First-principles data

Crystal	Space group	System	Method	Remark	Result	lab value
R-Nb<sub>2</sub>O<sub>5</sub>	-	-2% [010] uniaxial strain	MACE-MPA-0+D3(BJ) (machine-learned potential)	-	volume 14 Å^3/atom	unstrained Nb2O5 (C2/m): volume = 14.64 Å³/atom (diffraction)
As4 Cd2 Ge1 Sn1	I-42m	-	DFT-r2SCAN	-	unit-cell edge length a 5.905 angstrom; unit-cell parameter c 12.29 angstrom; mass density 5.545 g/cc; avg. NN distance r<sub>NN</sub> 2.531 angstrom	-
O3 Rb1 V1(010) surface	Pbcm	terminated by O over Rb, from the bulk band edges	DFT-r2SCAN	-	conduction band minimum below the vacuum level 3.3 eV	-
Am1 Br1 F1	P4/nmm	-	DFT-r2SCAN	-	size of the spin moment per americium atom with spin-orbit interaction included 6.15 Bohr magnetons	-
Al1 Ir2 La1 Nb1	I-4m2	-	DFT-r2SCAN	-	intraband plasma frequency 3.37 eV; root-mean-square Fermi velocity 2.71 ×10⁵ m/s; interconnect figure of merit ρλ 12.6 ×10⁻¹⁶ Ω m²; minimum plasma frequency 2.90 eV; largest principal plasma frequency 3.58 eV; ρλ along the most favorable axis 11.4 ×10⁻¹⁶ Ω m²	-
Mn1 O6 Ru1 Sn1	P4<sub>2</sub>nm	-	r2SCAN+U	-	conduction-band effective mass 2.00 m_0	-
Al13 Au9 Ba4	P-6m2	-	DFT-r2SCAN	-	volume 21 Å^3/atom	-
molysite (FeCl<sub>3</sub>)	-	(10-17) slab, terminated by Cl over Fe, from the bulk band edges	r2SCAN+U+rVV10	-	VBM depth below vacuum 8.2 eV	-
Ga2 Ni2 Si1	P-3m1	-	DFT-r2SCAN	-	g(E<sub>F</sub>) 0.24 per eV per atom	-
Ag1 Bi3 Zr5	P6<sub>3</sub>/mcm	-	DFT-r2SCAN	-	spectral reflectance R(λ) at 450 nm 45 %; spectral reflectance R(λ) at 550 nm 48 %; spectral reflectance R(λ) at 633 nm 51 %; spectral reflectance R(λ) at 650 nm 51 %	-
Ge1 O5 Y2	P2<sub>1</sub>/c	absolute temperature 300 K	DFT-r2SCAN	-	cubic force at classical thermal amplitudes (% of harmonic) 15; percentage contribution of four-phonon processes to the scattering of heat-carrying phonons 6; percentage of lattice thermal conductivity from wave-like tunnelling 12	-
Cs<sub>2</sub>AgSbCl<sub>6</sub> double perovskite(111) surface	Fm-3m	terminated by a half layer of Ag over CsCl<sub>3</sub>, from the bulk band edges	DFT-HSE06	-	VBM depth below vacuum 5.4 eV	-
Ba1 Cu1 N1	Pnma	without spin polarization	DFT-r2SCAN	-	mass density 5.69 g/cc; cohesive energy of the solid 4.06 eV/atom	-
V2WMn3	P4/mmm	-	r2SCAN + spin-orbit coupling	-	μ₀M_spin 0.30 T	-
Cd2SnSiP4	I-4	Sn vacancy, in the growth that favours it most	r2SCAN with HSE06 band edges	further charges may be stable	E<sub>form</sub> at the VBM (q = -3) 7.39 eV; E<sub>form</sub> at the VBM (q = -4) 9.07 eV	-
CrPdPt4	Pmmm	-	DFT-r2SCAN	-	g(E<sub>F</sub>) 1.28 per eV per atom	-